Calculated properties

compound; space group; system; experiment; method; result
Cu₂TlInS₄; I4̄; Ti(In), substituted fraction x = 1/4; -; r2SCAN; "cell parameter a 5.574 angstrom; unit-cell edge length c 11.13 angstrom; mean distance between the dopant and its 4 nearest neighbours 2.323 angstrom; ΔV/V (per-atom volumes) -0.593 %"
RhSn₂; I4/mcm; -; a = 6.41, c = 5.65 Å (CuAl2 type (C16)); BLYP; "cell parameter a 6.630 angstrom; unit-cell edge length c 5.940 angstrom"
α′-NaV₂O₅; -; -; a = 3.611 Å (X-ray diffraction, on the paper's own axes); r2SCAN0; "cell parameter a 3.573 angstrom; lattice parameter b 11.160 angstrom; unit-cell edge length c 4.797 angstrom"
ordered Ga₀.₃₇₅Al₀.₆₂₅P; R3m; Zn(Ga) (site 1 of 3), substituted fraction x = 1/9; -; r2SCAN; "cell parameter a 3.866 angstrom; unit-cell edge length c 75.77 angstrom; mean distance between the dopant and its 4 nearest neighbours 2.367 angstrom; ΔV/V (per-atom volumes) -0.092 %"